DFT results

Task: estimate the PBEsol+DMFT result for Mo on the W site (Mo_W) (site 1 of 3) in W2N3 (space group Cm) (on 1 of 12 sublattice sites).
Answer: largest long-lived d-shell local moment in the paramagnetic state 0.049 Bohr magnetons and largest instantaneous d-shell moment m_inst 1.661 Bohr magnetons

Task: estimate the SCAN result for Sc2InGaN4 (space group Cmmm) (+3.6% biaxial strain in the (100) plane).
Answer: computed lowest direct bandgap 0.232 eV

Q: What does r²SCAN+rVV10 shifted to the HSE06 gap give for Pb2Zr3S8 (space group C2/m)?
A: The computed absorption onset relative to the band gap is 0.33 eV, the direct absorption edge (α = 10 μm⁻¹) is 2.40 eV, the absorption coefficient at 589 nm from direct transitions is 5.7 per μm and the ideal solar cell efficiency for a 0.5 μm thick absorber with direct absorption only is 17.7 %.

Task: estimate the r²SCAN+rVV10 result for the Mössbauer signal from 119Sn nuclei in Rb2MgSnSe4 (space group I-42m).
Answer: Sn Mössbauer shift δ (w.r.t. CaSnO3 or SnO2) 1.51 mm/s, tin quadrupole splitting Δ 0.31 mm/s, EFG Vzz (Sn) -3.68 ×10²¹ V/m² and ηQ(Sn) 0.00

Task: estimate the DFT (r2SCAN) result for ScSe (space group P63/mmc).
Answer: crystal density 4.98 g/cc, decomposition energy ΔEd (compound minus competing phases) 26 meV/atom, energy of cohesion 5.09 eV per atom and DOS at EF 0.58 per eV per atom

Experimentally, KBO2 (R-3c) has a volume of 14.37 Å³/atom (diffraction).
Task: estimate the DFT (r2SCAN) result for KBO2 (space group R-3c).
Answer: atomic volume 14.2 A^3/atom

Task: estimate the DFT (r2SCAN) result for AgBO2 (space group C2/m).
Answer: average ħω_LO 49 meV

Task: estimate the DFT (r2SCAN) result for FeH3 (space group Pm-3m).
Answer: Fe 3d orbital occupancy per atom 6.8, EF-referenced center of mass of the occupied Fe 3d partial DOS -2.90 eV, H 1s orbital occupancy per atom 1.1 and EF-referenced center of mass of the occupied H 1s partial DOS -6.66 eV

Task: estimate the r²SCAN+U result for Sr2FePdO6 (space group R-3) (300 K) (remark: These force constants put the top of the spectrum at 605 cm⁻¹, where frozen waves give 657, so the fit is doubtful).
Answer: median MFP of heat-carrying phonons 1.6 nm, κ-weighted median phonon speed 2.2 km s⁻¹ and κ-weighted median phonon relaxation time 0.73 ps

Task: estimate the r²SCAN+rVV10 result for BaMgSnTe3 (space group P21/m).
Answer: CBM effective mass 0.57 m₀

Task: estimate the r²SCAN+U result for Pb2NiPuO8 (space group Cmmm).
Answer: energy above the ground-state hull 63 meV/atom, crystal density 8.69 g/cc and formation energy with SOC -1.601 eV per atom

Task: estimate the HSE06 + SOC result for SrAg4Sb2 (space group R-3m).
Answer: intrinsic S at 300 K -15 μV/K, intrinsic S at 600 K -27 μV/K and intrinsic S at 900 K -34 μV/K

Q: What does DFT (PBEsol) give for CoIrGe2 (space group Pmn21) (ε_[010] = -2%, uniaxial) (remark: without LO-TO splitting)?
A: The maximum zone-center phonon frequency (no LO-TO splitting) is 288 1/cm.

Task: estimate the r²SCAN+rVV10 result for Bi2In3OF13 (space group P-1).
Answer: E_f -2.64 eV per atom

Task: estimate the DFT (r2SCAN) result for SrLaTa2O3N3 (space group P1).
Answer: maximum polar LO phonon wavenumber 964 1/cm

Task: estimate the DFT (r2SCAN) result for Mn2Pu3N6 (space group I4/mmm).
Answer: Bader volume averaged over Mn sites 7.9 Å^3, Bader volume averaged over Pu sites 16.4 Å^3 and Bader volume averaged over N sites 11.3 Å^3